Benchmark for NaN3 (R-3m)

Electronic dielectric constant. Calculations give 2.439 with LDA, 2.347 with PBEsol, 2.25 with r²SCANh, 2.27 with r2SCAN, 2.23 with HSE06 and 2.91 with r²SCAN shifted to the HSE06 gap. Measurements give 2.2.

Heat capacity at 300 K. Calculations give 74 J/(K mol NaN3) with r²SCAN, quasi-harmonic to first order, at constant pressure, with the electrons' part, if any. In the lab it is 76.6 J/(mol K) (heat capacity, 298.15 K, evaluated compilation) and 76.6 J/(mol K) (heat capacity, 298 K).

Lattice constant a. Calculations give 3.637 Å with PBEsol, 3.588 Å with r2SCAN and 3.676 Å with HSE06. Measurements give 3.646 Å (β, single crystal, X-ray diffraction) and 3.637 Å (CsCl2I type).

Density. Calculations give 1.81 g/cm³ with HSE06, 1.88 g/cm³ with r2SCAN, 1.91 g/cm³ with HSE06+D3, 1.93 g/cm³ with r²SCAN+rVV10, 1.88 g/cm³ with r²SCANh, 1.76 g/cm³ with PBE and 1.853 g/cm³ with PBEsol. Measurements give 1.846 g/cm³ (hexagonal, 293 K), 1.8 g/cm³, 1.85 g/cm³ (298 K) and 1.853 g/cm³ (hexagonal).

Formation energy. Calculations give -0.322 eV/atom with LDA, -0.129 eV/atom with r2SCAN, -0.165 eV/atom with SevenNet-l3i5 (machine-learned potential), -0.199 eV/atom with PET-OMat-S (machine-learned potential), -0.183 eV/atom with PET-MAD-S 1.6 (machine-learned potential), -0.267 eV/atom with WC, -0.101 eV/atom with AM05, -0.176 eV/atom with SevenNet-0 (machine-learned potential), -0.011 eV/atom with HSE06, -0.074 eV/atom with PBE, -0.268 eV/atom with MACE-MPA-0+D3(BJ) (machine-learned potential), -0.177 eV/atom with PBEsol, -0.376 eV/atom with BLYP+D3(BJ) and -0.08 eV/atom with HSE06+D3. In the lab it is 21.25 kJ/mol, or 0.05506 eV/atom (formation enthalpy, 298 K), 21.7 kJ/mol, or 0.0562 eV/atom (formation enthalpy, 298.15 K) and 5.1 kcal/mol, or 0.0553 eV/atom (formation enthalpy).

Static dielectric constant. Calculations give 5.2 with HSE06, 4.4 with r²SCAN+rVV10, 4.6 with r²SCANh, 4.935 with PBEsol, 4.452 with LDA and 4.58 with r2SCAN. In the lab it is 6.4.

Lattice constant c. Calculations give 15.21 Å with HSE06, 15.27 Å with r2SCAN and 15.26 Å with PBEsol. In the lab it is 15.2 Å (NaHF2 type, hexagonal axes).